tetragonal GeSi5N8 (#82), N_i^0, 28-atom cell by GGA-PBEsol → computed gap between filled and empty levels 0.153 eV
orthorhombic PtCa2Sr (#62) by HSE → computed gap between filled and empty levels 0.000 eV
HfTi3O8 (Cm), neutral Ti vacancy (site 2 of 3), 36-atom cell by SCAN+rVV10 → computed gap between filled and empty levels 0.798 eV
triclinic Pt3K6Ge2C16N18 (#1), far pair by r²SCAN+SOC → computed gap between filled and empty levels 0.923 eV
rhombohedral AlGa6As5Sb2 (#160), Ge_Al, 1 in 4 by r²SCAN → computed gap between filled and empty levels 0.000 eV
orthorhombic Ga2InN3 (#31), Pb_In, 1 in 4 by BEEF-vdW → computed gap between filled and empty levels 0.000 eV
monoclinic Sn3ZrSe8 (#10), As_Se (site 1 of 3), 1 in 16 by HLE16 → computed gap between filled and empty levels 0.000 eV
orthorhombic Hg3CdS2Te2 (#38), Hg_Cd^0, 32-atom cell by PBEsol+D3 → computed gap between filled and empty levels 0.000 eV
Hg3ZnSTe3 (R3m), In substituting for Zn, 1 in 4 by optPBE-vdW → computed gap between filled and empty levels 0.000 eV
orthorhombic Ag3AsS4 (#31), Bi_As, 25% Bi by PBEsol+D3 → computed gap between filled and empty levels 0.073 eV
monoclinic V3Ba2O9 (#4) by HSE → computed gap between filled and empty levels 2.888 eV, largest spin moment on one atom 0.781 μB
tetradymite-type Sb2SeTe2, Pd_Sb, 1 in 14 by r²SCAN+rVV10 → computed gap between filled and empty levels 0.000 eV, computed widest gap near the Fermi level 0.212 eV; vs lab value: undoped Sb2SeTe2 (R-3m): band gap 0.34 eV (296 K, optical transmission)
hexagonal SrBa2Cl6 (#189), S_Cl (12-fold site), 2.78% S by DD-r²SCANH → computed gap between filled and empty levels 3.867 eV, net spin moment of the cell 1 μB, largest spin moment on one atom 0.517 μB
trigonal Ge5Si (#157), C_Si, 1 in 6 by BLYP → computed gap between filled and empty levels 0.000 eV
trigonal VMo3SeTe7 (#156), Bi_Te (site 6 of 7), 1 in 21 by B3LYP (remark: doubtful: the moment doesn't fit the electron count, so bands are partly filled on this k-mesh) → computed gap between filled and empty levels 0.000 eV, net spin moment of the cell 3 μB, largest spin moment on one atom 1.269 μB
half-Heusler ScNiBi (F-43m) by TM → computed gap between filled and empty levels 0.140 eV
rhombohedral Ni5Ba6O15 (#155), As_Ni (site 2 of 3), 1 in 5 by HSEsol → computed gap between filled and empty levels 1.654 eV, net spin moment of the cell 3 μB, largest spin moment on one atom 1.668 μB
tetragonal TaAs (#109), W_Ta, 1 in 18 by TM → computed gap between filled and empty levels 0.000 eV
K2CdSn (Cmcm), neutral Cd vacancy, 32-atom cell by HSE → computed gap between filled and empty levels 0.096 eV
orthorhombic Cs2SeS2 (#36), Cl_S, 1 in 12 by PBEsol+D3(BJ) → computed gap between filled and empty levels 0.339 eV
trigonal Zn2Cu2Ca3P4 (#164), Zn_P^0 (4-fold site), 44-atom cell by N12-SX → computed gap between filled and empty levels 0.000 eV
trigonal Au3NiKC6N6 (#149), N_C^0, 34-atom cell by DD-r²SCANH → computed gap between filled and empty levels 2.021 eV, net spin moment of the cell 3 μB, largest spin moment on one atom 1.765 μB
orthorhombic ZnMgS2 (#26), Ga_Zn, 1 in 8 by Hartree-Fock → computed gap between filled and empty levels 5.900 eV
orthorhombic InBaSb (#62), Bi_Sb, 1 in 8 by optB86b-vdW → computed gap between filled and empty levels 0.000 eV